According to r²SCAN+rVV10, Cu2HgSiTe3Se in Cm has a vibrational entropy S_vib at T = 50 K of 61.6 J/(mol K), a vibrational entropy S_vib at T = 100 K of 140.8 J/(mol K), a vibrational entropy S_vib at T = 200 K of 253.6 J/(mol K), a vibrational entropy S_vib at T = 298 K of 327.2 J/(mol K), a vibrational entropy S_vib at T = 600 K of 463.2 J/(mol K) and a vibrational entropy S_vib at T = 1000 K of 564.0 J/(mol K).

At the r²SCAN level, Ba₈Ge₂P in C2/m, No. 12 shows an energy above the convex hull of 77 meV per atom, a cohesive energy of 3.05 eV atom⁻¹, a N(E_F) of 0.34 per eV per atom, a Sommerfeld parameter γ from the bare DOS at E_F of 8.8 mJ/(mol K²) and a mass density of 4.57 g/cm^3.

At the r²SCAN, quasi-harmonic to first order, at constant pressure, with the electrons' part, if any level, tantalum oxynitride (TaON) in C2/m, No. 12 shows a constant-pressure heat capacity C_p at 300 K computed with the r2SCAN functional of 55.8 J/(mol K).

At the r²SCAN level, Al₆C₃N₂ in R-3m, No. 166 shows a volume V at T = 300 K of 11.32 Å3/atom, a ρ(300 K) of 3.01 g/cm^3, a static bulk modulus of 178 GPa, a 0 K bulk modulus of 173 GPa, a 300 K bulk modulus of 172 GPa and a C_p(300 K) of 182 J/(mol K). In the lab, it shows a volume of 11.08 Å³/atom (diffraction) and a density of 3.04 g/cm³.

According to r²SCAN, BPt₄Sr in P6/mmm, No. 191 has an energy above the convex hull of 0.0 meV per atom, a cohesive energy of 5.82 eV atom⁻¹, a N(E_F) of 0.44 per eV per atom, a Sommerfeld parameter γ from the bare DOS at E_F of 6.30 mJ/(mol K²), a mass density of 14.55 g/cm^3 and a ΔE_f with SOC of -0.674 eV atom⁻¹.

According to r²SCAN, Suzuki-type CdCl₈Na₆ has a vibrational entropy S_vib at T = 50 K of 57 J/(mol K), a vibrational entropy S_vib at T = 100 K of 189 J/(mol K), a vibrational entropy S_vib at T = 200 K of 400 J/(mol K), a vibrational entropy S_vib at T = 298 K of 540 J/(mol K), a vibrational entropy S_vib at T = 600 K of 796 J/(mol K) and a vibrational entropy S_vib at T = 1000 K of 986 J/(mol K).

At the PBEsol+DMFT level, Mn3AgAl4 in Pmmm (on the lattice of Mn3CuAl4) shows an electronic specific-heat coefficient γ of 83.76 mJ/(mol K²).

At the GGA-PBEsol level, magnesium tin nitride (MgSnN2) in P3m1, No. 156 shows a lowest zone-center optical phonon frequency (negative if imaginary) of 126.6 cm⁻¹, an average linear thermal expansion coefficient at 300 K of 4.705 ppm/°C, an α_⊥c(300 K) of 4.636 ppm/°C, an α_c at 300 K of 4.844 ppm/°C, a mode-averaged Grüneisen parameter at T = 300 K of 0.780 and a C_p(300 K) of 74.84 J/(mol K).

According to r²SCAN, AlP₃Si in Pnma, No. 62 has a vibrational entropy S_vib at T = 50 K of 3.5 J/(mol K), a vibrational entropy S_vib at T = 100 K of 19.5 J/(mol K), a vibrational entropy S_vib at T = 200 K of 62.5 J/(mol K), a vibrational entropy S_vib at T = 298 K of 100.0 J/(mol K), a vibrational entropy S_vib at T = 600 K of 178.5 J/(mol K) and a vibrational entropy S_vib at T = 1000 K of 240.0 J/(mol K).

According to r²SCAN+rVV10, amorphous HfO₂–La₂O₃–Al₂O₃ (86.4 mol% HfO₂, 8 mol% La₂O₃, 5.7 mol% Al₂O₃) (remark: a learned potential made the glass) has a vibrational entropy S_vib at 300 K of 2.47 k_B per atom and a zero-point vibrational energy (ZPVE) of 67.1 meV per atom.

According to r²SCAN+rVV10, C₁₆H₆CuN₈ in P-1, No. 2 has an energy above the convex hull of 455 meV per atom, a cohesive energy of 5.46 eV atom⁻¹, a N(E_F) of 0.09 per eV per atom, a Sommerfeld parameter γ from the bare DOS at E_F of 6.2 mJ/(mol K²) and a mass density of 1.65 g/cm^3.

At the r²SCAN level, Sr3Al2O6 in I4/mmm shows a Cv (T = 50 K) of 26 J/(mol K), a Cv (T = 100 K) of 86 J/(mol K), a Cv (T = 200 K) of 170 J/(mol K), a Cv (T = 298 K) of 213 J/(mol K), a Cv (T = 600 K) of 256 J/(mol K) and a Cv (T = 1000 K) of 267 J/(mol K). As measured, Sr3Al2O6 (Pa-3) has a heat capacity of 209.15 J/(mol K) (298 K).

According to PBEsol+DMFT, GeNbTi in Ima2, No. 46 has an electronic specific-heat coefficient γ of 5.235 mJ/(mol K²).

According to r²SCAN+rVV10, amorphous ZrO₂–Ta₂O₅–SiO₂–Y₂O₃ (58.5 mol% ZrO₂, 15.2 mol% Ta₂O₅, 19.5 mol% SiO₂, 6.7 mol% Y₂O₃) (remark: a learned potential made the glass) has a vibrational entropy S_vib at 300 K of 2.25 k_B per atom and a zero-point vibrational energy (ZPVE) of 74.1 meV per atom.

According to PBEsol+DMFT, C₃Hf₂V₂ in I4/mmm, No. 139 has an electronic specific-heat coefficient γ of 21.315 mJ/(mol K²).

According to r²SCAN+rVV10, Cd2ZrF8·6H2O in C2/c has a Cv (T = 50 K) of 78 J/(mol K), a Cv (T = 100 K) of 188 J/(mol K), a Cv (T = 200 K) of 339 J/(mol K), a Cv (T = 298 K) of 423 J/(mol K), a Cv (T = 600 K) of 539 J/(mol K) and a Cv (T = 1000 K) of 603 J/(mol K).

At the PBEsol+DMFT level, CoCuAl5 in R3m shows an electronic specific-heat coefficient γ of 11.340 mJ/(mol K²).

At the r²SCAN level, Bi₃Mg₈Rh₂ in Cmmm, No. 65 shows an energy above the convex hull of 139 meV per atom, a cohesive energy of 2.65 eV atom⁻¹, a N(E_F) of 0.30 per eV per atom, a Sommerfeld parameter γ from the bare DOS at E_F of 9.1 mJ/(mol K²), a mass density of 5.70 g/cm^3 and a ΔE_f with SOC of -0.221 eV atom⁻¹.

According to r²SCAN, Al₆Ga₁₂Mg in R-3, No. 148 has an energy above the convex hull of 106 meV per atom, a cohesive energy of 2.94 eV atom⁻¹, a N(E_F) of 0.37 per eV per atom, a Sommerfeld parameter γ from the bare DOS at E_F of 16.5 mJ/(mol K²) and a mass density of 5.24 g/cm^3.

According to r²SCAN, β-osmium tetraphosphide (OsP4) has a vibrational entropy S_vib at T = 50 K of 3.5 J/(mol K), a vibrational entropy S_vib at T = 100 K of 18.0 J/(mol K), a vibrational entropy S_vib at T = 200 K of 58.5 J/(mol K), a vibrational entropy S_vib at T = 298 K of 94.5 J/(mol K), a vibrational entropy S_vib at T = 600 K of 171.5 J/(mol K) and a vibrational entropy S_vib at T = 1000 K of 233.0 J/(mol K).

At the PBEsol+DMFT level, NiOZr₃ in Cmcm, No. 63 (ε_biax = +2.25% in the (010) plane, all other strains zero) shows an electronic specific-heat coefficient γ of 9.410 mJ/(mol K²).

According to r²SCAN, Cu₂RuZn₈ in C2/m, No. 12 has an energy above the convex hull of 55 meV per atom, a cohesive energy of 2.44 eV atom⁻¹, a N(E_F) of 0.26 per eV per atom, a Sommerfeld parameter γ from the bare DOS at E_F of 6.8 mJ/(mol K²) and a mass density of 8.56 g/cm^3.

At the r²SCAN level, LiN₂P in I-42d, No. 122 shows a Cv (T = 50 K) of 1.6 J/(mol K), a Cv (T = 100 K) of 11.2 J/(mol K), a Cv (T = 200 K) of 37.6 J/(mol K), a Cv (T = 298 K) of 56.8 J/(mol K), a Cv (T = 600 K) of 83.6 J/(mol K) and a Cv (T = 1000 K) of 93.2 J/(mol K).

At the PBEsol+DMFT level, Pd₂Ti in I4/mmm, No. 139 shows an electronic specific-heat coefficient γ of 5.199 mJ/(mol K²).

According to r²SCAN, CaPd2Al10 in Cmcm has an energy above the convex hull of 36 meV per atom, a cohesive energy of 3.95 eV atom⁻¹, a N(E_F) of 0.34 per eV per atom, a Sommerfeld parameter γ from the bare DOS at E_F of 10.3 mJ/(mol K²) and a mass density of 4.01 g/cm^3.

At the PBEsol+DMFT level, B₂Ga₂Ru₃ in Cmmm, No. 65 shows an electronic specific-heat coefficient γ of 9.163 mJ/(mol K²).

According to r²SCAN, NiPt in P2/m, No. 10 has an energy above the convex hull of 29 meV per atom, a cohesive energy of 5.27 eV atom⁻¹, a N(E_F) of 0.67 per eV per atom, a Sommerfeld parameter γ from the bare DOS at E_F of 3.16 mJ/(mol K²), a mass density of 15.96 g/cm^3 and a ΔE_f with SOC of -0.094 eV atom⁻¹. When NiPt (P4/mmm) is measured, the formation enthalpy is -19 kJ/mol (298 K, calorimetry). When Pt0.5Ni0.5 (alloy, disordered fcc, Fm-3m) is measured, the Sommerfeld coefficient is 12.81 mJ/(mol K²) (polycrystal, disordered, low-temperature specific heat).

According to r²SCAN, harmonic, DyInNi in P-62m, No. 189 (element: Ni) has an upper-to-lower edge frequency ratio of the lowest phonon band gap (r2SCAN, 1 if no gap) of 1.14, a r2SCAN ZPE of 21.7 meV per atom, a r2SCAN vibrational entropy at 298 K of 123.9 J/(mol K), an average vibrational frequency of Ni (r2SCAN) of 138 cm⁻¹, a mean force constant of Ni (r2SCAN) of 70 N/m and a one-dimensional root-mean-square displacement of nickel at 0 K from r2SCAN of 0.04776 Å.

According to r²SCAN, BaGaSn in P-6m2, No. 187 has an energy above the convex hull of 28 meV per atom, a cohesive energy of 3.36 eV atom⁻¹, a N(E_F) of 0.44 per eV per atom, a Sommerfeld parameter γ from the bare DOS at E_F of 3.15 mJ/(mol K²), a mass density of 5.67 g/cm^3 and a ΔE_f with SOC of -0.646 eV atom⁻¹.

According to r²SCAN, C₂InSTa₄ in P-6m2, No. 187 has an energy above the convex hull of 100 meV per atom, a cohesive energy of 7.19 eV atom⁻¹, a N(E_F) of 0.32 per eV per atom, a Sommerfeld parameter γ from the bare DOS at E_F of 6.16 mJ/(mol K²), a mass density of 12.74 g/cm^3 and a ΔE_f with SOC of -0.635 eV atom⁻¹.

According to a learned potential, harmonic, at constant volume, without any electrons' part, on a structure that the potential relaxed and DFT didn't, NiO₅ZnZr in Pbam, No. 55 has a harmonic phonon heat capacity at 298 K calculated with a machine-learned potential of 144.0 J/(mol K).

According to PBEsol+DMFT, ordered Ti₁.₅Hf₀.₅Cu in P4/mmm, No. 123 has an electronic specific-heat coefficient γ of 17.598 mJ/(mol K²).